According to PBE, the point defect Cd_{Pt} in Pt (1 in 27) has a density of states N(E) averaged over approximately EF ± 0.4 eV of 1.364 states/eV per atom.
At the PBE level, diamond-cubic Ge (Fd-3m) shows a density of states N(E) averaged over approximately EF ± 0.4 eV of 0.037 states/eV per atom.
At the PBEsol level, Ru₂AlSi (P4/mmm, tetragonal) (1 + 1 superlattice) (remark: doubtful) shows a density of states N(E) averaged over approximately EF ± 0.4 eV of 0.406 states/eV per atom.
At the LDA level, Ta₃CN₂ (P-6m2, hexagonal) shows a density of states N(E) averaged over approximately EF ± 0.4 eV of 0.366 states/eV per atom.
At the vdW-DF level, Sr2Cu3O4Br2 (I4/mmm) (+0.5% uniaxial strain along [001]) shows a density of states N(E) averaged over approximately EF ± 0.4 eV of 0.306 states/eV per atom and a largest local magnetic moment (spin contribution) of 0.000 μB.
At the PBE+U level, the neutral point defect V_{Mo} in ordered W₀.₆Mo₀.₄N (P-6m2, hexagonal) (40-atom cell) shows a density of states N(E) averaged over approximately EF ± 0.4 eV of 0.460 states/eV per atom.
At the revPBE level, the point defect Ge_{Si} (6-fold site) in NbReSi (P-62m, hexagonal) (16.7% Ge) shows a density of states N(E) averaged over approximately EF ± 0.4 eV of 0.612 states/eV per atom.
At the WC level, TaV₃ (Fm-3m, cubic) shows a density of states N(E) averaged over approximately EF ± 0.4 eV of 1.551 states/eV per atom.
According to AM05, the point defect S_{N} (next to 4 Mo and 2 W) in ordered W₀.₅Mo₀.₅N (Pmm2, orthorhombic) (6.25% S) has a density of states N(E) averaged over approximately EF ± 0.4 eV of 0.541 states/eV per atom.
At the PBE level, Au (Fm-3m) shows a density of states N(E) averaged over approximately EF ± 0.4 eV of 0.328 states/eV per atom.
At the PBEsol level, LiSr₂Ge₃ (Pnnm, orthorhombic) (-3% uniaxial strain along [010], other dimensions held) shows a density of states N(E) averaged over approximately EF ± 0.4 eV of 0.249 states/eV per atom, an energy difference ΔE with respect to the unstrained lattice of 6.345 meV per atom and a stress along the uniaxial loading direction (positive for tension) of -2.885 GPa.
At the PBE level, ZnV₂O₄ (I4₁/amd, tetragonal) (-1.2% uniaxial strain along [110]) shows a density of states N(E) averaged over approximately EF ± 0.4 eV of 0.616 states/eV per atom, a largest local magnetic moment (spin contribution) of 1.337 μB, an energy difference ΔE with respect to the unstrained lattice of 0.686 meV per atom and a stress along the uniaxial loading direction (positive for tension) of -1.573 GPa. As measured, unstrained ZnV2O4 (I41/amd) has an ordered moment of 0.65 μB (for V, 1.8 K, neutron powder diffraction).
According to r2SCAN, the point defect Bi_{Ge} (site 3 of 6) in ordered Sn₀.₁Ge₀.₆Si₀.₃ (R3m, rhombohedral) (1 in 18) has a density of states N(E) averaged over approximately EF ± 0.4 eV of 0.145 states/eV per atom.
At the LDA (VWN) level, AuSb2 (Pa-3) shows a density of states N(E) averaged over approximately EF ± 0.4 eV of 0.410 states/eV per atom.
At the WC level, CdSe (Fm-3m) (remark: doubtful) shows a density of states N(E) averaged over approximately EF ± 0.4 eV of 0.195 states/eV per atom.
At the PBE level, Nb₂CN (Imm2, orthorhombic) shows a density of states N(E) averaged over approximately EF ± 0.4 eV of 0.442 states/eV per atom and a relative energy vs. P4/nmm ordering of -9.715 meV per atom.
According to LAK, MgLu (R-3m, rhombohedral) has a density of states N(E) averaged over approximately EF ± 0.4 eV of 0.785 states/eV per atom.
At the PBEsol level, a 2D sheet of CuTe shows a density of states N(E) averaged over approximately EF ± 0.4 eV of 0.331 states/eV per atom.
According to PBEsol, Pt3Au (Pm-3m) has a density of states N(E) averaged over approximately EF ± 0.4 eV of 1.063 states/eV per atom, a maximum zone-centre vibrational frequency of the computational cell of 186.2 1/cm and an alloy formation energy referenced to the Fm-3m phases of platinum and gold of 57.51 meV per atom.
At the r2SCAN level, δ-HfN shows a density of states N(E) averaged over approximately EF ± 0.4 eV of 0.292 states/eV per atom, a direction-averaged Drude plasma frequency of 9.344 eV and a direction-averaged ρλ of 6.581 10⁻¹⁶ Ω m². Experimentally, HfN (Fm-3m) has a plasma energy of 8.01 eV (film, 295 K, Drude-Lorentz fit to published optical spectra).
According to SCAN, SrPb3 (Pm-3m) (remark: doubtful) has a density of states N(E) averaged over approximately EF ± 0.4 eV of 0.471 states/eV per atom.
At the PBEsol level, ordered PdGe₀.₅Si₀.₅ (P4mm, tetragonal) shows a density of states N(E) averaged over approximately EF ± 0.4 eV of 0.249 states/eV per atom.
At the PW91 level, hcp Mg (P63/mmc) shows a density of states N(E) averaged over approximately EF ± 0.4 eV of 0.398 states/eV per atom, a direction-averaged Drude plasma frequency of 7.742 eV, an ωp (basal plane) of 7.506 eV, an intraband plasma frequency ωp (E ∥ c) of 8.195 eV, a direction-averaged ρλ of 9.496 10⁻¹⁶ Ω m² and a ρλ figure of merit for basal-plane transport of 9.868 10⁻¹⁶ Ω m².
According to r2SCAN, In₆N₅P (P3m1, trigonal) (-0.8% biaxial strain in the (0001) plane) has a density of states N(E) averaged over approximately EF ± 0.4 eV of 0.058 states/eV per atom, an energy difference ΔE with respect to the unstrained lattice of 1.665 meV per atom and an average in-plane stress (tensile positive) of -1.810 GPa.